Computed values

| Formula | Symmetry | Case | Functional | Remark | Result | measured |
|---|---|---|---|---|---|---|
| kotulskite (PdTe) | P6_3/mmc | pressurized to 2 GPa | PET-OMAD-S (machine-learned potential) | - | volume per atom 20.8 Å³ per atom | PdTe (P63/mmc) at ambient pressure: volume = 21.17 Å³/atom (diffraction) |
| AgF2 | I4/mcm | - | r²SCAN | - | calculated E_gap 0.18 eV | AgF2 (alpha-AgF2, Pbca): band gap = 2.2 eV (ceramic, spectroscopic ellipsometry) |
| orthorhombic BePtSi | Pnma | - | PBE | - | density 9.57 g/cm^3; energy above the convex hull of competing phases 21 meV per atom; E_coh 5.13 eV/atom; Fermi-level density of states 0.20 per eV per atom | - |
| Y3Mn3Ga2B | P-62m | - | r²SCAN | - | density 5.64 g/cm^3; E_coh 4.14 eV/atom; Fermi-level density of states 0.34 per eV per atom | - |
| hcp Mg | P6_3/mmc | - | RPBE | - | ρ_0λ along c 9.153 10⁻¹⁶ Ω m² | - |
| tetragonal K2LaNbO6 | P-42_1m | - | r²SCAN | - | magnetic moment 0.00 μB per atom | - |
| Ba4S3O | Pm-3m | - | PET-OMAD-S (machine-learned potential) | doubtful: the cell and its end members may not have kept one structure | energy relative to the composition-weighted average of BaS and BaO in their Fm-3m forms 135.7 meV per atom | - |
| trigonal Sn2AgPd2Au | P-3m1 | lattice parameters set to AuPd2InSn2 values | PBEsol | - | ρ_0λ along c 13.63 10⁻¹⁶ Ω m² | - |
| trigonal Cu2YLiAs2 | P-3m1 | non-spin-polarized | r²SCAN | - | formation energy per atom -0.82 eV/atom | - |
| orthorhombic ReRhAs2Te2 | P2_12_12 | - | r2SCAN+rVV10 | - | density 9.47 g/cm^3; energy above the convex hull of competing phases 95 meV per atom; E_coh 4.44 eV/atom | - |
| orthorhombic PbLi2F6 | Fddd | - | HSE06 | - | calculated lowest direct bandgap 5.49 eV | - |
| orthorhombic ordered Zr0.5Ti0.5O2 | Cmmm | - | PBEsol | - | volume per atom 11.5 Å³ per atom | - |
| orthorhombic Co4Cu3CaO12 | Immm | - | r²SCAN | - | calculated E_gap 0.00 eV | - |
| trigonal ordered Si0.5Ge0.5 | P-3m1 | - | rSCAN | - | volume per atom 21.4 Å³ per atom | - |
| α-Ga2O3 | - | (0001) face, 13.4 Å thick film | HSE06@PBE | - | CBM depth below vacuum 3.67 eV | Ga2O3 (β): surface electron affinity = 4 eV (bulk) |
| TiSnF6 | Fm-3m | - | the Bethe-Salpeter equation (on r2SCAN's bands) | - | lowest singlet exciton binding energy from the Bethe–Salpeter equation 1.187 eV; exciton singlet–triplet splitting 103.2 meV | - |
| trigonal CdSb2Br2 | P-3m1 | - | r2SCAN+D4 | - | volume per atom 32.7 Å³ per atom | - |
| Zn2STe | P3m1 | at 0.5 GPa | PBE0@PBE | - | calculated minimum direct energy gap 1.849 eV | - |
| hexagonal Pb2O3 | P6_322 | - | r²SCAN | - | density 8.48 g/cm^3; energy above the convex hull of competing phases 31 meV per atom; E_coh 3.91 eV/atom | Pb2O3 (P21/c): density = 10.05 g/cm³ (298 K) |
| orthorhombic Zr2BaCaO6 | Amm2 | - | SevenNet-0 (machine-learned potential) | - | ω_max(Γ) of the simulation cell 745.1 cm^-1 | - |
| NaZnSb | P4/nmm | at 1 GPa | PBE+D3(BJ) | doubtful: the cell isn't fully relaxed | volume per atom 22.7 Å³ per atom | NaZnSb (P4/nmm) at ambient pressure: volume = 24.61 Å³/atom (diffraction) |
| chalcopyrite MnGeP2 | - | - | HSE06 | - | volume per atom 21.1 Å³ per atom | - |
| cubic ScKRb2Cl6 | Fm-3m | - | r2SCAN+rVV10 | - | frequency of the softest optical mode at the Brillouin-zone center -56 cm^-1; max. Gamma-point phonon frequency (incl. LO/TO splitting) 367 cm^-1 | - |
| tetragonal In3Li2 | P4/mmm | - | PBEsol | - | volume per atom 20.4 Å³ per atom | - |
| orthorhombic MoW2VC4 | Pmm2 | - | r²SCAN | - | Debye temperature derived from elastic moduli 678.6 K | - |
| orthorhombic GaAcO3 | Cmcm | - | HSE06 | - | calculated E_gap 3.85 eV | - |
| cubic PbBa3Se4 | Pm-3m | - | r2SCAN+rVV10 | - | density 5.65 g/cm^3; energy above the convex hull of competing phases 22 meV per atom; E_coh 4.51 eV/atom | - |
| tetragonal ZnBeS2 | P-4m2 | ε_[100] = +0.5%, uniaxial | PBE | - | directionally averaged hole effective mass (harmonic mean) 0.451 m_e; strain energy 0.146 meV per atom; uniaxial stress (tension positive) 0.596 GPa | - |
| chalcopyrite SnZnSb2 | - | - | PBEsol | - | volume per atom 31.1 Å³ per atom | - |
| Ti2Cd | I4/mmm | - | PBEsol | - | Debye temperature derived from elastic moduli 306.5 K | - |
| NiO2 | R-3m | - | r2SCAN+rVV10 | - | volume per atom 9.7 Å³ per atom | - |
| orthorhombic ScNdO3 | Pnma | - | r²SCAN | - | density 6.07 g/cm^3; energy above the convex hull of competing phases -47 meV per atom | density = 6.122 g/cm³ (perovskite, from unit-cell volume) |